Simulation summary

Calculations on Y4C7 in P21/c with r²SCAN + spin-orbit coupling (remark: The undoped crystal's own electrons and holes change the coefficient by 10 μV/K or more up to 10¹⁹ per cm³ at 900 K, and the second set's often at heavier doping and lower temperature too. Those values hang on the gap, and on giving electrons and holes the same relaxation time. r2SCAN usually makes a gap too narrow. HSE06 gives these bands a gap of 1.19 eV) yield a S (undoped, highest-σ direction, 600 K) of -236 μV/K, a S (undoped, highest-σ direction, 900 K) of -175 μV/K, a thermopower S at 600 K (undoped, direction of second-highest electrical conductivity) of 307 μV/K, a thermopower S at 900 K (undoped, direction of second-highest electrical conductivity) of 93 μV/K and an intrinsic S at T = 600 K along the principal axis with the smallest σ of 67 μV/K. With r²SCAN+rVV10 with HSE06 band edges, we obtain for Im-3m Mo(111) on C2/c CaGa4O7(20-1) (remark: this method failed a lab check: a barrier's change between two metals on one substrate) an electron injection barrier of 0.71 eV and a hole injection barrier of 3.78 eV. Calculations on Sc4Np4O11 in Pm, #6 with HSE06 yield a calculated lowest direct bandgap of 1.21 eV. Calculations on Pd2Zn in Pnma, #62 with r²SCAN yield a zinc electric field gradient (Vzz) of 1.86 ×10²¹ V/m², an EFG asymmetry parameter η at the Zn site of 0.16, a magnitude of CQ(Zn) of 5.48 MHz and a highest Zn NQR frequency of 1.64 MHz. Calculations on tin-119 Mössbauer spectra of Y2Pt2Sn in Cmmm, #65 with r²SCAN yield a Sn isomer shift δ (vs. CaSnO3 or SnO2) of 1.80 mm/s, a Sn quadrupole splitting of -1.28 mm/s, a tin electric field gradient (Vzz) of 14.3 ×10²¹ V/m² and an EFG asymmetry parameter η at the Sn site of 0.69. Calculations on Fm-3m Pt(100) on Pnnm FeP2(101) with r²SCAN+rVV10 with HSE06 band edges (remark: this method failed a lab check: a barrier's change between two metals on one substrate) yield an electron injection barrier of 0.941 eV and a hole injection barrier of 0.674 eV. Calculations on K2Ag2GeS4 in Fddd, #70 with r²SCAN yield a total (electronic + ionic) dielectric constant of 11.1. With r²SCAN, we obtain for the (100) surface of Nb3Co in Pm-3n an E_surf of 2.60 J/m². Calculations on V2AlC(0001) grown on Sb2Te(0001) with r²SCAN+rVV10 yield a work of separation of 2.01 J/m², a shortest film–substrate distance of 2.54 Å and a work function difference (V2AlC minus Sb2Te) of 0.57 eV. Calculations on C10H9N3OS in P-1, #2 with r²SCAN+rVV10 yield a minimum carbon–sulfur bond distance d_min of 1.67 Å. Calculations on CaAu2SnS4 in I222 with HSE06 + spin-orbit coupling yield an undoped electrical conductivity over relaxation time at 900 K of 4.6e-05 ×10¹⁸ per Ω m s. Calculations on V_O in non-crystalline Hf12.5Al25O62.5 (mean across sites) with r²SCAN (remark: the same calculation in HSE06 failed its lab check; a learned potential made the glass) yield a (2+/+) charge transition level above the VBM of 3.47 eV, a (+/0) charge transition level above the VBM of 3.39 eV, a (0/-) charge transition level above the VBM of 4.33 eV, a (-/2-) charge transition level above the VBM of 4.43 eV, a (2+/0) charge transition level above the VBM of 3.43 eV and a (0/2-) charge transition level above the VBM of 4.38 eV. With r²SCAN, we obtain for Cd substituting for Ag (next to 8 Ag and 4 Cu) in Ag5Cu4 in P31m (6.67% Cd) a lattice parameter a of 4.843 Å, a lattice parameter c of 6.634 Å, an average of the 12 shortest interatomic distances from the doping site of 2.813 Å and a relative change in volume per atom of 0.604 %. With r²SCAN, we obtain for Sr2RuGa in R3m (+0.75% biaxial strain in the (0001) plane) a lowest zone-center optical phonon frequency (negative if imaginary) of 71.48 1/cm. With r²SCAN+rVV10 with HSE06 band edges, we obtain for CaSO4(100) covered by Cu2CdSnTe4(101) a valence band step from CaSO4 to Cu2CdSnTe4 of 3.96 eV and a conduction band step from CaSO4 to Cu2CdSnTe4 of -3.75 eV. Experiment gives Hg3Te2Cl2 (I213) a smallest direct gap of 2.82 eV (295 K, absorption edge) and a band gap of 2.6 eV. With GW (G0W0 from r²SCAN), we obtain for Hg3Te2Cl2 in I213 a calculated lowest direct bandgap of 3.17 eV, a quasiparticle weight at the valence band maximum of 0.75, a CBM quasiparticle weight Z of 0.79, a calculated Eg^SOC of 3.06 eV and a calculated minimum direct band gap with spin-orbit coupling of 3.06 eV. In the lab, CuMoO4 (α, P-1) shows a bulk modulus of 62 GPa (powder, third-order Birch-Murnaghan fit, B0' = 5.1, high-pressure XRD). With r²SCAN, we obtain for alpha-CuMoO4 in P-1 a bulk modulus K of 56 GPa. With r²SCAN + spin-orbit coupling, we obtain for mobile electrons in AgAs2 in P21/c, #14 (remark: The undoped crystal's own electrons and holes change the coefficient by 10 μV/K or more up to 10¹⁸ per cm³ at 600 K and up to 10¹⁹ at 900 K, and the second set's often at heavier doping and lower temperature too. Those values hang on the gap, and on giving electrons and holes the same relaxation time. r2SCAN usually makes a gap too narrow. HSE06 gives these bands a gap of 0.95 eV) a maximum power factor per unit relaxation time (PF/τ) at 300 K of 20 ×10¹⁰ W/(m K² s), a maximum power factor per unit relaxation time (PF/τ) at 600 K of 52 ×10¹⁰ W/(m K² s) and a maximum power factor per unit relaxation time (PF/τ) at 900 K of 79 ×10¹⁰ W/(m K² s). With r²SCAN, we obtain for Dion–Jacobson CsBa2Nb3O10 a cesium electric field gradient (Vzz) of 2.04 ×10²¹ V/m², an EFG asymmetry parameter η at the Cs site of 0.00, a magnitude of CQ(Cs) of 0.169 MHz, a highest Cs NQR frequency of 0.036 MHz, a barium electric field gradient (Vzz) of 2.43 ×10²¹ V/m² and an EFG asymmetry parameter η at the Ba site of 0.00. Calculations on Mn6GePo4 in P4/nmm with r²SCAN+rVV10 yield a mass per unit volume of 6.98 g cm⁻³, a formation energy with respect to competing phases of 25 meV per atom and a cohesive energy of 3.42 eV/atom. With HSE06, we obtain for Ba2MoWO8 in I-4 (1 + 1 superlattice) a calculated band gap of 5.61 eV. With PBEsol, we obtain for cubic TiAl3 (biaxially strained by +1.5% in the (001) plane, cell otherwise fixed) an electronic DOS in a window of about ±0.2 eV centered on the Fermi energy of 0.611 states/eV per atom, an average vF of 5.100 10⁵ m/s, a strain energy of 5.074 meV per atom and a mean biaxial stress (tension positive) of 3.752 GPa. With r²SCAN, we obtain for CeCoSb3 in Pbcm, #57 a magnitude of the Ce spin magnetic moment with spin-orbit coupling of 0.89 Bohr magnetons and a magnitude of the Co spin magnetic moment with spin-orbit coupling of 0.80 Bohr magnetons. With anisotropic Eliashberg theory in r²SCAN, we obtain for CaC6 in P63/mmc (spin-orbit: if heavy) an anisotropic Eliashberg Tc with the r2SCAN functional (incl. SOC correction, if any) of 15.5 K. Calculations on CsNaHfO3 in Cmcm, #63 with r²SCAN yield an energy above the ground-state hull of 34 meV per atom, a cohesive energy of 5.51 eV/atom, a mass per unit volume of 6.10 g cm⁻³ and a formation enthalpy with spin-orbit coupling of -2.737 eV/atom. Calculations on C4H8N2OS in P21/c, #14 with r²SCAN+rVV10 yield an energy above the ground-state hull of 107 meV per atom, a cohesive energy of 4.37 eV/atom and a mass per unit volume of 1.45 g cm⁻³. With SevenNet-l3i5 (machine-learned potential), we obtain for Ba2SbZnN in P4/mmm, #123 (remark: without LO-TO splitting) a highest Γ-point phonon frequency of 300 1/cm. Calculations on holes in the valence band of HfSiTe in P4/nmm, #129 with r²SCAN + spin-orbit coupling (remark: The undoped crystal's own electrons and holes change the coefficient by 10 μV/K or more up to 10²¹ per cm³ at 300 K, up to 10²¹ at 600 K and up to 10²¹ at 900 K, and the second set's often at heavier doping and lower temperature too. Those values, of which some even have their sign reversed, hang on the overlap, and on giving electrons and holes the same relaxation time. r2SCAN can close a real gap. HSE06 gives these bands no gap) yield a Seebeck coefficient α for a doping density of 1e+18/cm³ at 300 K of -2 μV/K and a Seebeck coefficient α for a doping density of 1e+19/cm³ at 300 K of -2 μV/K. With a thermal average over PBEsol's bands (fitted to HSE06's, with spin-orbit coupling), we obtain for CdZn3Se4 in P-43m a hole conductivity effective mass (HSE06 bands) of 0.749 m_0. With r²SCAN+rVV10, we obtain for CaCrC in P4/nmm, #129 a ratio of absorption cross-section to particle volume for a small sphere suspended in water at wavelengths of 400 to 700 nm of 23 μm²/μm³ and a ratio of absorption cross-section to particle volume for a small sphere suspended in water at wavelengths of 700 to 1350 nm of 8.9 μm²/μm³. With r²SCAN, we obtain for Cu3Si in Pmmn, #59 a silicon electric field gradient (Vzz) of 0.86 ×10²¹ V/m² and an EFG asymmetry parameter η at the Si site of 0.72. With r²SCAN, we obtain for In2AlO4 in P-1, #2 a mass per unit volume of 6.04 g cm⁻³, a formation energy with respect to competing phases of 99 meV per atom and a cohesive energy of 5.01 eV/atom.